- Cs2F6V (Cmcm, No. 63): r²SCAN+U bulk modulus B 27 GPa
- Mg4In2N (I41/amd): DFT-r2SCAN bulk modulus B 66 GPa
- CaPd12Sn3 (P4/mmm, No. 123): MACE-MPA-0 (machine-learned potential) bulk modulus B 130 GPa
- Ga4Ti2Y (I4/mmm, No. 139): DFT-r2SCAN bulk modulus B 102 GPa
- ordered LaTe0.5Se0.125S0.375 (R-3m, No. 166): r²SCAN+rVV10 bulk modulus B 70 GPa
- ScTe4Tl2Y (R-3m, No. 166): r²SCAN+rVV10 bulk modulus B 37 GPa
- InSTeY (R3m, No. 160): r²SCAN+rVV10 bulk modulus B 32 GPa
- CuGaHg2S4 (I-42m, No. 121): DFT-r2SCAN bulk modulus B 69 GPa
- ZrNb3 (Immm): DFT-r2SCAN bulk modulus B 144 GPa
- Sc8SiTe3 (Pm, No. 6): DFT-r2SCAN bulk modulus B 74 GPa
- Al2Co3V (P4/mmm, No. 123): SevenNet-0 (machine-learned potential) bulk modulus B 193 GPa
- indium(I) iodide (InI) (Fm-3m, No. 225): DFT-r2SCAN bulk modulus B 16 GPa
- Ca3Ge4Ir4 (I-43m, No. 217): DFT-r2SCAN bulk modulus B 132 GPa
- NiPtTi2 (P4mm, No. 99): DFT-PBEsol bulk modulus B 163 GPa
- P2SbSn (R-3m, No. 166): DFT-r2SCAN bulk modulus B 80 GPa
- layered LiO2Ti: DFT-r2SCAN bulk modulus B 134 GPa
- C14H14CdN2O5S2 (C2/c): r²SCAN+rVV10 bulk modulus B 19 GPa
- thallium indium disulfide-III: DFT-r2SCAN bulk modulus B 53 GPa
- CoFe4Ni3 (C2, No. 5): MEAM (force field) bulk modulus B 182 GPa
- Co2Cr (Pnma, No. 62): DFT-PBEsol bulk modulus B 294 GPa
- AcN (Fm-3m): DFT-r2SCAN bulk modulus B 112 GPa
- NiPt2Ru5 (I4/mmm, No. 139): DFT-PBEsol bulk modulus B 315 GPa
- Fe2MnSi (Fm-3m): DFT-r2SCAN bulk modulus B 223 GPa
- gadolinium disulfide (GdS2) (P21/c, No. 14): r²SCAN+rVV10 bulk modulus B 87 GPa
- Ba2Zn (C2/m, No. 12): DFT-r2SCAN bulk modulus B 12 GPa
- Cl4KSb (C2/m, No. 12): SevenNet-0+D3(BJ) (machine-learned potential) bulk modulus B 17 GPa
- CaGe2Zn3 (C2/m, No. 12): DFT-r2SCAN bulk modulus B 64 GPa
- rhodium germanide (RhGe) (Pnma, No. 62): DFT-PBEsol bulk modulus B 177 GPa
- CuNiZn2Ge (P2/m), 1 + 1 superlattice: MACE-MPA-0 (machine-learned potential) bulk modulus B 103 GPa
- AlN3Ti4 (P63/mmc, No. 194): DFT-r2SCAN bulk modulus B 213 GPa [experimental value: bulk modulus = 216 GPa (powder, synchrotron X-ray diffraction in a diamond anvil cell to 55 GPa)]
- η-Ni3Ti: DFT-r2SCAN bulk modulus B 214 GPa
- Ba2Zn4In3Sn (P-4m2): DFT-r2SCAN bulk modulus B 46 GPa